At the r²SCAN+SOC level, BaIr4S8 (C2/m) (remark: The undoped crystal's own electrons and holes change the coefficient by 10 μV/K or more up to 10¹⁹ per cm³ at 900 K, and the second set's often at heavier doping and lower temperature too. Those values hang on the gap, and on giving electrons and holes the same relaxation time. r2SCAN usually makes a gap too narrow. HSE06 gives these bands a gap of 1.61 eV) shows an undoped conductivity σ divided by scattering time τ at 600 K of 0.00028 ×10¹⁸ per Ω m s and an undoped conductivity σ divided by scattering time τ at 900 K of 0.013 ×10¹⁸ per Ω m s.

According to r²SCAN+rVV10, Ca2Sc3Bi4 (#14) has a D(EF) with spin-orbit interaction of 0.43 per eV per atom.

At the HLE17 level, K4SiCN4 (#12) shows a calculated Eg of 2.02 eV.

At the PET-OMat-S (machine-learned potential) level, Pb5C2Ge3 (#8) shows a ΔEf of 0.80 eV per atom.

At the r2SCAN meta-GGA level, Cr2ZrSe4 (#12) shows an orbital-resolved DOS at EF for Cr 3d (eV⁻¹ per Cr atom) of 0.49, an orbital-resolved DOS at EF for Zr 4d (eV⁻¹ per Zr atom) of 0.77 and an orbital-resolved DOS at EF for Se 4p (eV⁻¹ per Se atom) of 0.14.

At the r²SCAN+rVV10 level, C17H13ClCuN2O6 (#2) shows an EFG Vzz (Cu) of -7.55 ×10²¹ V/m², a η of the EFG at Cu of 0.26, an abs(CQ) for Cu of 40.2 MHz, a max. NQR freq. (Cu) of 20.3 MHz, an EFG Vzz (Cl) of 0.61 ×10²¹ V/m² and a η of the EFG at Cl of 0.89.

At the GGA-PBEsol level, MgLuPd4In2 (#166) (uniaxially strained by +1.5% along [0001]) shows an average volume per atom of 17.4 A^3/atom.

Experiment gives Gd2Zr2O7 (Fd-3m) a Curie-Weiss temperature of -7.7 K. At the r2SCAN meta-GGA level, gadolinium zirconate (#12) shows an antiferromagnetic transition temperature of 4.2 K, a T_MFA of 9.5 K, a Weiss constant θ of -9.4 K, a magnon energy bandwidth of 0.70 meV, a spin-wave velocity vsw (maximum) of 0.32 km/s and a minimum spin-wave velocity of 0.06 km/s.